Task: estimate the DFT-r2SCAN result for Co1 Ru1 Sc1 Si2 in I$\bar{4}$m2.
Answer: formation energy -0.8 eV atom⁻¹

Q: What does HISS give for Ge1 Ni4 Y1 in Cmmm?
A: The cell volume per atom is 14 A^3/atom.

Task: estimate the DFT-r2SCAN result for Y2Pt6Ga in C2/m.
Answer: absorption cross section per particle volume (C$_{abs}$/V) for a small sphere immersed in water, 400 to 700 nm 14 μm²/μm³ and absorption cross section per particle volume (C$_{abs}$/V) for a small sphere immersed in water, 700 to 1350 nm 4.1 μm²/μm³

Q: What does PET-OMat-S (machine-learned potential) give for Al1 Mn1 V2 in P4$_{2}$/mmc?
A: The bulk modulus is 160 GPa.

Task: estimate the r2SCAN+rVV10 result for amorphous 52.9SiO$_{2}$·25.7B$_{2}$O$_{3}$·21.3Y$_{2}$O$_{3}$ (remark: a learned potential made the glass).
Answer: high-frequency dielectric constant 2.72 and static relative permittivity 8.68

Q: What does DFT-r2SCAN give for La5Sc4Au4 in I4/m?
A: The n(Au 5d) per atom summed over filled states is 9.5 and the band center ε_5d − E$_{F}$ of occupied Au states is -5.08 eV.

Task: estimate the r2SCAN with HSE06 band edges result for F on O's site in Li2(OH)I in Pnma.
Answer: zero-phonon line for electron capture in charge state 0 2.80 eV, lattice relaxation energy for electron capture by the 0 charge state 1.71 eV, average phonon energy ⟨ħω⟩ for electron trapping at a defect of charge 0 47 meV, classical barrier for electron capture by multiphonon emission at a center of charge 0 0.17 eV, PL peak position for radiative electron capture by the 0 charge state 1.09 eV and spectral width of the emission at T = 300 K (e⁻ capture, initial q = 0) 0.79 eV

Task: estimate the HSE06 + SOC result for holes in the valence band of B1 Mg1 Na1 O3 in C2/c.
Answer: (S²σ/τ)_max at T = 300 K 12 ×10¹⁰ W/(m K² s), (S²σ/τ)_max at T = 600 K 32 ×10¹⁰ W/(m K² s) and (S²σ/τ)_max at T = 900 K 48 ×10¹⁰ W/(m K² s)

Task: estimate the DFT-r2SCAN result for the Be1 N4 Si2 Zn1 (101) surface in I$\bar{4}$ (remark: may be polar).
Answer: surface formation energy 3.0 J/m2

Task: estimate the DFT-r2SCAN result for Rb3CdZn2F9 in P-3m1.
Answer: m$_{e}$* 0.46 m0

Measurements on InBr3 (C2/m) find a cohesive energy of 2.59 eV per atom (heats of formation). Measurements on InBr3 (monoclinic, C2/m) find a density of 4.74 g/cm³.
Task: estimate the r2SCAN+rVV10 result for indium(III) bromide in R$\bar{3}$.
Answer: energy above the convex hull 0.0 meV/atom, cohesion energy 2.78 eV atom⁻¹ and calculated density 4.78 g/cm³

Task: estimate the HSE06+D3(BJ) result for Pd1 Sn1 Te4 in C2/m.
Answer: minimum optical phonon frequency ω$_{min}$ at the Γ point (imaginary modes negative) 51.03 cm^-1

Q: What does PET-MAD-S 1.6 (machine-learned potential) give for Ru3 W1 in P4/mmm?
A: The Voigt–Reuss–Hill shear modulus is 119.0 GPa, the VRH Young's modulus is 311.0 GPa, the Poisson's ratio ν$_{H}$ in the Hill approximation is 0.307, the polycrystalline longitudinal elastic wave velocity v$_{l}$ is 5.482 km/s, the S-wave velocity of the polycrystalline material is 2.890 km/s and the Debye temperature derived from elastic moduli is 397.3 K.

Task: estimate the r2SCAN+rVV10+SOC result for ordered Sn$_{0.25}$Ge$_{0.75}$ in I$\bar{4}$2d.
Answer: DOS within ~0.2 eV of E$_{F}$ 0.007 states/eV per atom

Q: What does DFT-HSE06 give for RuOClF in Imm2?
A: The calculated min. direct gap is 2.27 eV.

Q: What does DFT-PBEsol give for As1 P1 Ru2 Y1 in I4mm?
A: The minimum optical phonon frequency ω$_{min}$ at the Γ point (imaginary modes negative) is 99.57 cm^-1.

Task: estimate the r2SCAN+U result for B2 Fe1 Ni1 O6 in R$\bar{3}$.
Answer: bulk modulus 165 GPa

Q: What does r2SCAN+U give for B2 Ni1 O6 Sn1 in R$\bar{3}$ (at 300 K)?
A: The 50% thermal conductivity accumulation frequency at 100 nm grain size is 116 cm^-1 and the 90% thermal conductivity accumulation frequency at 100 nm grain size is 274 cm^-1.

Q: What does HSE06 + SOC give for the junction between Al$_{0.5625}$Ga$_{0.4375}$As$_{0.3125}$Sb$_{0.6875}$ and gallium antimonide, pseudomorphic on GaSb(001)?
A: The valence band lineup (first layer measured from the second layer) is -0.316 eV, the calculated band gap E$_{g}$ of the first layer is 1.063 eV and the calculated band gap E$_{g}$ of the second layer is 0.589 eV.

Q: What does r2SCAN+rVV10 give for Cl1 Cs2 I3 Pb1 in Immm?
A: The energy above the convex hull is 40 meV/atom, the cohesion energy is 2.96 eV atom⁻¹, the calculated density is 4.38 g/cm³ and the formation energy per atom including spin-orbit coupling is -1.441 eV atom⁻¹.

When Mg3Bi2 (P-3m1) is measured, the thermal conductivity is 1.59 W/(m K) (in the basal plane, 295 K, less the electrons' part, PPMS thermal transport).
Q: What does DFT-r2SCAN give for Mg3Bi2 in I-42d (temperature: 300)?
A: The c-axis lattice thermal conductivity at 300 K from the Boltzmann transport equation with r2SCAN is 1.79 W/(m·K).

Q: What does r2SCAN + SOC give for HgZnS2 in P-4m2 (remark: The undoped crystal's own electrons and holes change the coefficient by 10 μV/K or more up to 10¹⁸ per cm³ at 900 K, and the second set's often at heavier doping and lower temperature too. Those values hang on the gap, and on giving electrons and holes the same relaxation time. r2SCAN usually makes a gap too narrow. HSE06 gives these bands a gap of 1.54 eV)?
A: The intrinsic Seebeck coefficient at 600 K with DOS scattering is -741 μV/K and the intrinsic Seebeck coefficient at 900 K with DOS scattering is -486 μV/K.

Q: What does DFT-r2SCAN give for Al1 B2 Mn5 Ti2 in P4/mbm?
A: The formation energy is -0.4 eV atom⁻¹.

Task: estimate the r2SCAN+rVV10 result for amorphous As$_{37}$Te$_{63}$ (remark: a learned potential made the glass).
Answer: vibrational specific heat (harmonic, T = 100 K) 0.183 kJ/(kg K), vibrational specific heat (harmonic, T = 150 K) 0.206 kJ/(kg K), vibrational specific heat (harmonic, T = 200 K) 0.216 kJ/(kg K), vibrational specific heat (harmonic, T = 250 K) 0.221 kJ/(kg K), vibrational specific heat (harmonic, T = 300 K) 0.224 kJ/(kg K) and vibrational specific heat (harmonic, T = 400 K) 0.227 kJ/(kg K)